DFT results

Formula & Space group & Case & Theory & Remark & Energy of formation [eV/atom] & measured \\
\hline
monoclinic YGa3Ge & #12 & - & r2SCAN meta-GGA & - & -0.44 & - \\
SrNiO3 & Pm-3m & - & r2SCAN meta-GGA & - & -1.74 & - \\
Cu3V2F12·12H2O & P-1 & - & r²SCAN+U & - & -1.57 & - \\
tetragonal Cu4Si & #87 & - & OFR2 & doubtful: it includes the strain energy of another functional's geometry & -0.05 & - \\
hexagonal Sr2CaAg6 & #191 & - & SCAN+rVV10 & doubtful: it includes the strain energy of another functional's geometry & -0.26 & - \\
CdHgZn2S4 & R3m & - & r2SCAN meta-GGA & - & -0.72 & - \\
tetragonal MoFeRh2 & #139 & - & r2SCAN meta-GGA & - & -0.16 & - \\
Ba3AlN3 & P-1 & - & HSE06 hybrid DFT & - & -0.69 & - \\
orthorhombic Ca2Al4Si5O18 & #66 & - & r2SCAN meta-GGA & - & -3.20 & - \\
Sr3Au2Zn & Pnma & - & r2SCAN meta-GGA & - & -0.62 & - \\
cubic Sc2IrCu & #225 & - & r²SCAN+SOC & - & -0.75 & - \\
AlB2-type TiB2 & P6/mmm & - & MS0 & doubtful: it includes the strain energy of another functional's geometry & -1.04 & formation enthalpy -70 kcal/mol (hexagonal) \\
MgMnSi & P4/nmm & - & r2SCAN meta-GGA & - & -0.25 & - \\
B27 TiSi & - & - & DFT-LDA & doubtful: it includes the strain energy of another functional's geometry & -0.84 & formation enthalpy -143 kJ/mol (mass spectrometry) \\
hexagonal NbRuAl & #187 & - & WC & - & -0.28 & - \\
hexagonal HfPdGa & #194 & - & r2SCAN meta-GGA & - & -0.70 & - \\
NaAgSe & P63/mmc & - & HSE06 hybrid DFT & - & -0.70 & - \\
K2MoOF5 & I4mm & - & optB88-vdW & - & -2.94 & - \\
monoclinic Ca3Y2ScPt6 & #5 & - & HSE06 hybrid DFT & - & -1.12 & - \\
tetragonal MgRhAuIn & #99 & - & r2SCAN meta-GGA & - & -0.47 & - \\
NbWC2 & P63/mmc & - & r2SCAN meta-GGA & - & -0.18 & - \\
tetragonal Sr2Pt4Si3 & #119 & - & WC & doubtful: it includes the strain energy of another functional's geometry & -0.87 & - \\
hexagonal TaPtSi & #189 & - & DFT (PBEsol) & - & -0.72 & - \\
rhombohedral Ga3Al4P6As & #160 & - & HSE06 hybrid DFT & doubtful: it includes the strain energy of another functional's geometry & -0.63 & - \\
NiS & P42/mmc & no spin & r²SCAN+rVV10 & - & -0.45 & NiS (millerite, R3m): formation enthalpy -82 kJ/mol (298.15 K) \\
tetragonal La4Pb2O & #139 & - & r2SCAN meta-GGA & - & -1.44 & - \\
rhombohedral CuGePS & #160 & - & HSE06 hybrid DFT & - & -0.30 & - \\
RuCuAl4 & C2/m & - & PET-OMat-S (machine-learned potential) & doubtful: it relaxed to a cell whose proportions differ from the given one's by over 8% & -0.34 & - \\
RbPuRuO6 & Imma & - & r2SCAN meta-GGA & - & -1.95 & - \\
rhombohedral LaMg16Al12 & #160 & - & r2SCAN meta-GGA & - & -0.06 & - \\
trigonal CuSbF6 & #163 & - & r2SCAN meta-GGA & - & -2.18 & - \\
tetragonal TiRuAgAl & #119 & - & AM05 & doubtful: it includes the strain energy of another functional's geometry & -0.27 & - \\